formula & symmetry & case & experimental value & method & calculated band gap [eV] \\
\hline
gamma-N₄Si₃ & #227 & - & band gap = 4.85 eV (powder, soft X-ray emission and absorption) & HSE06 & 4.8 \\
rhombohedral CaP₂U & #166 & - & - & r2SCAN & 0.0 \\
monoclinic C₄Nb₂Zr₃ & #12 & - & - & PBEsol & 0.0 \\
trigonal InLiP & #164 & - & - & HSE06 & 1.0 \\
cubic Cu₃V & #225 & - & - & LDA & 0.0 \\
tetragonal CsF₅Pb₂ & #139 & - & - & HSE06 & 4.8 \\
rhombohedral KRhSe₂ & #160 & (112̄0) facet, 3.8 Å thin film & - & HSE06 & 0.0 \\
Mg5Se4Te & R3m & - & - & evGW0@r2SCAN & 3.3 \\
tetragonal GaNaO₄Zn₂ & #121 & - & - & HSE06 & 3.4 \\
orthorhombic ordered In₀.₂₅Ga₀.₇₅P₀.₂₅Sb₀.₅As₀.₂₅ & #25 & -1% axial strain in the [001] direction & - & M06-SX & 0.6 \\
monoclinic CsTe₈Ti₅ & #12 & - & - & HSE06 & 0.1 \\
KAuThSe3 & Cmcm & - & - & HSE06 & 2.4 \\
tetragonal F & #87 & at p = 2 GPa & - & revTPSS & 3.2 \\
C5H13Cl3N2Cd & P21 & - & - & LDA & 4.1 \\
monoclinic As₂Zn & - & - & band gap = 0.9 eV (298 K) & an optimally tuned hybrid with spin-orbit coupling & 0.9 \\
chalcopyrite As₂BeSi & #122 & - & - & HSE06 & 1.7 \\